With DFT (PBE), we obtain for orthorhombic OsReB4 (Pmma) a volume of 9.1 Å³/atom.

With CHGNet 0.3.0+D3(BJ) (machine-learned potential), we obtain for cubic LiI (Fm-3m) a volume of 24.8 Å³/atom. As measured, it has a volume of 27.00 Å³/atom (diffraction).

Calculations on monoclinic In2BaGeTe6 (C2/m) with r2SCAN+rVV10 yield a volume of 37.6 Å³/atom.

With r2SCAN+rVV10, we obtain for orthorhombic FeClF (Pmmn) a volume of 17.5 Å³/atom.

With r2SCAN meta-GGA, we obtain for orthorhombic SnNiSb2 (Immm) a volume of 23.9 Å³/atom.

With DFT (PBEsol), we obtain for hexagonal ZnNb2N (P6_3/mmc) a volume of 13.9 Å³/atom.

Calculations on orthorhombic PdBa2P2 (Immm) with r2SCAN meta-GGA yield a volume of 25.8 Å³/atom.

With DFT (PBE), we obtain for cubic Cd2Pr (Fd-3m) a volume of 25.9 Å³/atom. Experimentally, Cd2Pr (P-3m1) has a volume of 25.29 Å³/atom (diffraction).